Simulation summary

orthorhombic MgZrSe₃ in Imma
functional: DFT-r2SCAN
net magnetization: 0.00 μ_B/atom

Rb4CdPu3S8 in R-3m
functional: r2SCAN+rVV10
net magnetization: 0.88 μ_B/atom

CrCo8 in I4/mmm, +2.4% uniaxial strain along [100]
functional: DFT (LDA)
remark: doubtful
net magnetization: 0.88 μ_B/atom

Fe2Ni5Rh5 in C2/m
functional: DFT-r2SCAN
net magnetization: 1.21 μ_B/atom

hexagonal Ti₃PdC₂ in P6₃/mmc
functional: DFT-r2SCAN
net magnetization: 0.00 μ_B/atom

hexagonal HfMn₆GaGe₅ in P6mm
functional: DFT-r2SCAN
net magnetization: 0.00 μ_B/atom

monoclinic Cu₂WO₅ in C2/m
functional: DFT-r2SCAN
net magnetization: 0.12 μ_B/atom

cubic Cs₂SrMnCl₆ in Fm3̄m
functional: r2SCAN+U+rVV10
net magnetization: 0.00 μ_B/atom

tetragonal Ti₂Fe₂Co₂InGa in P4̄m2
functional: DFT-r2SCAN
net magnetization: 0.00 μ_B/atom

Sr4Ca4Mn7TiO24 in Cm
functional: r2SCAN+U
net magnetization: 0.07 μ_B/atom

orthorhombic FePt₂Mn in Pmmm
functional: HISS
remark: not the ground state; doubtful: the cell isn't fully relaxed
net magnetization: 2.15 μ_B/atom

orthorhombic EuZnIn in Imm2
functional: DFT-HSE06
net magnetization: 2.40 μ_B/atom
experimental value: EuZnIn (alloy, Imma): saturation moment per atom 2.333 μB (in a saturating field, 5 K, magnetisation)

Zr3Co3Zn2Hg in Amm2, Amm2 order with 33% unlike pairs
functional: DFT-r2SCAN
net magnetization: 0.14 μ_B/atom

Pd3PtI4Br4 in P21
functional: DFT-r2SCAN
net magnetization: 0.00 μ_B/atom

cubic TaFe in Pm3̄m
functional: DFT-r2SCAN
net magnetization: 0.49 μ_B/atom

hexagonal YMn₃Si₂ in P6/mmm
functional: DFT-r2SCAN
net magnetization: 0.00 μ_B/atom